Calculated properties

compound & symmetry & system & theory & remark & highest phonon wavenumber at q = 0 (without LO–TO splitting) [1/cm] & expt. \\
\hline
BaRuSbO6 & P312 & - & r2SCAN & without LO-TO splitting & 671 & - \\
In$_{2}$TeO$_{6}$ & Cmce, no. 64 & - & MACE-MPA-0+D3(BJ) (machine-learned potential) & without LO-TO splitting & 755 & - \\
FrCs3I4 & Cmmm & - & HSE06 & without LO-TO splitting & 60 & - \\
InBPSb & P222$_{1}$, no. 17 & - & PBEsol & without LO-TO splitting & 751 & - \\
Lu$_{10}$CuAu & I4/mmm, no. 139 & - & r2SCAN & without LO-TO splitting & 118 & - \\
S & I4/mmm, no. 139 & - & optPBE-vdW & without LO-TO splitting & 699 & S (Fddd): highest zone-centre phonon 477 cm⁻¹ (the highest of the modes with A_g symmetry, below 20 K, by vibrational spectroscopy) \\
NbCdBr$_{4}$ & C2/m, no. 12 & in the NbCdI$_{4}$ lattice & r2SCAN+D3(BJ) & without LO-TO splitting & 236 & - \\
LiBSe2 & I-42d & at 1.5 GPa & r2SCAN & without LO-TO splitting & 618 & - \\